Simulation summary

formula; space group; case; method; remark; highest zone-center phonon [cm⁻¹]; expt.
Ag2GeO3; Cmc21; -; DFT (r2SCAN); without LO-TO splitting; 797; -
LaNiO6Cl; P312; -; HISS; "not the ground state; without LO-TO splitting"; 788; -
Ca2Ti3O8; C2/m; -; PBE0; without LO-TO splitting; 711; -
Y2Ir2Cu; Immm; -1.5% uniaxial strain along [010]; DFT (PBEsol); without LO-TO splitting; 222; -
KLi2F3; Immm; -0.8% biaxial strain in the (010) plane; PET-MAD-S 1.6 (machine-learned potential); without LO-TO splitting; 507; -
Ti3Ir2NiAl3; P-62m; -; DFT (r2SCAN); without LO-TO splitting; 378; -
greenockite (cadmium(II) sulfide); -; -; Stillinger-Weber (force field); without LO-TO splitting; 383; CdS (F-43m): highest zone-centre phonon 246 cm⁻¹ (film, 4.1 nm, 100 K, in situ resonant Raman)
beta-lead(IV) oxide; -; +1% biaxial strain in the (110) plane; DFT (LDA); without LO-TO splitting; 643; unstrained PbO2 (P42/mnm): highest zone-centre phonon 653 cm⁻¹ (Raman)
CaMnF6; R-3; -4.5% uniaxial strain along [0001], other dimensions held; hybrid DFT (HSE06); without LO-TO splitting; 655; -
Hf3Te2; I4/mmm; -; r²SCAN+D3(BJ); without LO-TO splitting; 175; -
Si7C; P-43m; -; DFT (r2SCAN); without LO-TO splitting; 591; -
stannite Cu2ZnSiTe4; -; -2.4% biaxial strain in the (100) plane; DFT (PBEsol); without LO-TO splitting; 350; -
Ba3WO6 (tribarium tungstate); P-1; -; DFT (r2SCAN); without LO-TO splitting; 796; -
GaVO4 (gallium orthovanadate); Pnc2; -; DFT (PBEsol); without LO-TO splitting; 861; -
Nb2Tl; I4/mmm; -; SevenNet-0 (machine-learned potential); without LO-TO splitting; 157; -
MgSnF6 (magnesium hexafluorostannate); C2/m; -; DFT (PBEsol); without LO-TO splitting; 622; -